Measured properties

formula & method & conventional cell volume \\
\hline
SnH16C6SO4 (P-1, 56 atoms per cell, 150 K, diffraction) & experiment & 546.2 Å³, or 9.75 Å³ per atom \\
MnC3O4N4H6 (Pca21, 72 atoms per cell, 293 K, diffraction) & experiment & 693.5 Å³, or 9.63 Å³ per atom \\
ReBe2 (C14, P63/mmc, 12 atoms per cell) & experiment & 116.9 Å³, or 9.74 Å³ per atom \\
NH5PbC6O7S (P-1, 42 atoms per cell, 295 K, diffraction) & experiment & 478.1 Å³, or 11.38 Å³ per atom \\
Ba3Pb5 (Cmcm, 32 atoms per cell, diffraction) & experiment & 1149 Å³, or 35.91 Å³ per atom \\
CaP2H8C4O10 (P2/c, Z = 2, 85 K, diffraction) & experiment & 506.7 Å³, or 10.13 Å³ per atom \\
GdB4 (P4/mbm, Z = 4) & experiment & 206.7 Å³, or 10.34 Å³ per atom \\
HgTi3 (A15, Pm-3n, Z = 2, gamma phase, 540-760 C) & experiment & 139.7 Å³, or 17.46 Å³ per atom \\